Simulation summary

## CaIn(PO₄)₂ (C2/m)
r²SCAN results
minimum phosphorus–oxygen bond distance d_min: 1.52 Å
minimum indium–oxygen bond distance d_min: 2.10 Å
minimum calcium–oxygen bond distance d_min: 2.34 Å

## Ba₃Co₃(TeO₆)(PO₄)₂ (P321)
r2SCAN+U shifted to the HSE06 gap results
real part of the refractive index at 589 nm with the electric field perpendicular to c: 1.80
refractive index along the c axis at 589 nm: 1.83

## ZrSnSe₄ (Imm2)
r2SCAN and r2SCAN+rVV10 results
remark: signs depend on the cell's orientation
ionic contribution to the electro-optic coefficient r51: 5.83 pm/V
ionic contribution to the electro-optic coefficient r33: 4.43 pm/V
ionic contribution to the electro-optic coefficient r23: 0.47 pm/V
ionic contribution to the electro-optic coefficient r13: 0.79 pm/V
ionic contribution to the electro-optic coefficient r42: -3.71 pm/V

## Ta2O5 (Pmma)
HSE06 results
calculated band gap: 3.5 eV
measured: Ta2O5 (phase not stated): band gap 4.2 eV (300 K)

## NaFeO2 (Pna21)
r2SCAN+D4 results
spin magnetic moment μS on the iron atom: 3.55 μB
measured: ordered moment 4.2 μB (β, for Fe, 290 K)

## Zr₆FeNi (Amm2)
r²SCAN results
incompressibility: 100 GPa

## AuSb (Pnma), substitutional In impurity at the Sb site (InSb), substituted fraction x = 1/16
BEEF-vdW results
remark: doubtful: it includes the strain energy of another functional's geometry
energy of substitution: -0.3 eV

## WO₂(SeO₃) (Cc)
r²SCAN results
remark: signs depend on the cell's orientation
ionic contribution to the electro-optic coefficient r33: -31.7 pm/V
ionic contribution to the electro-optic coefficient r53: 29.5 pm/V
ionic contribution to the electro-optic coefficient r11: 15.5 pm/V
ionic contribution to the electro-optic coefficient r13: -17.5 pm/V
ionic contribution to the electro-optic coefficient r23: -15.3 pm/V
ionic contribution to the electro-optic coefficient r31: 13.2 pm/V

## C₁₂H₁₁ClO₄S (P1̄)
r2SCAN+rVV10 results
effective mass of electrons: 3.20 mₑ

## Ti₅Al₂C₃ MAX phase
r²SCAN results
modulus of rigidity (G): 132 GPa
modulus of elasticity in tension: 310 GPa

## Mg3NSb (Pm-3m)
r²SCAN results
incompressibility: 88 GPa

## TlMnO3 (C2/c)
HSE06 results
calculated band gap: 1.2 eV

## FeRh₄Zn₂Si (P4/mmm)
HSE06 results
calculated band gap: 0.0 eV

## PbS (Cmcm)
r2SCAN+rVV10 results
atomic volume: 26 Å3/atom
measured: PbS (Fm-3m): volume 26.15 Å³/atom (diffraction)

## Cu2CdGeTe2S2 (Fmm2)
r²SCAN results
calculated Eg^dir: 0.23 eV
calculated band gap with SOC: 0.19 eV

## Y₂ScAu₆ (C2/m)
r²SCAN results
ΔEf: -0.8 eV atom⁻¹

## cubic Laves phase LaIr₂
r²SCAN results
5d orbital population per La atom (occupied states): 2.2
occupied La 5d band centre relative to EF: -3.09 eV
4f orbital population per La atom (occupied states): 0.3
occupied La 4f band centre relative to EF: -2.02 eV
5d orbital population per Ir atom (occupied states): 7.9
occupied Ir 5d band centre relative to EF: -2.71 eV

## Ba2Pt4In3 (Cmce)
r²SCAN results
main component Vzz of the EFG tensor at Ba: -2.16 ×10²¹ V/m²
quadrupole asymmetry parameter for barium: 0.69
magnitude of CQ(Ba): 12.4 MHz
highest pure quadrupole resonance frequency of barium: 6.65 MHz

## HfGa₂Al (I4/mmm)
r²SCAN results
main component Vzz of the EFG tensor at Hf: -6.77 ×10²¹ V/m²
quadrupole asymmetry parameter for hafnium: 0.00
magnitude of CQ(Hf): 552 MHz
highest pure quadrupole resonance frequency of hafnium: 118 MHz
main component Vzz of the EFG tensor at Ga: -5.02 ×10²¹ V/m²
quadrupole asymmetry parameter for gallium: 0.00

## Er2RuIn (P4/mmm)
r²SCAN results
remark: metallic, and in good metals electrons carry most of the heat
K/μ: 1.99
speed of longitudinal sound waves: 3.75 km/s
shear sound velocity: 2.06 km/s
average speed of sound: 2.30 km/s
T_Debye: 243 K
κ_min: 0.55 W/(m·K)

## Pt(NH₃)₂(OH)Cl·H₂O (P2₁/c)
r2SCAN+rVV10 results
effective electron mass in the a direction: 1.8 mₑ
conduction-band effective mass along b: 4.4 mₑ

## CaGe(PO₄)₂ (C2/m)
r²SCAN results
mean atoms-in-molecules (AIM) basin volume for Ca: 12.5 Å³
mean atoms-in-molecules (AIM) basin volume for Ge: 5.8 Å³
mean atoms-in-molecules (AIM) basin volume for P: 2.8 Å³
mean atoms-in-molecules (AIM) basin volume for O: 14.3 Å³

## VRh₂Pt₃ (Fddd)
r²SCAN results
worst-axis resistivity scaling figure of merit ρ0 × λ: 12.7 ×10⁻¹⁶ Ω m²
current spin polarisation P: 15 %

## Pb₂CdO₂Cl₂ (C2/m), (110) facet, terminated by Cl over PbO
r2SCAN+rVV10 results
outward displacement of the outermost Cl atoms relative to the slab centre: 0.69 Å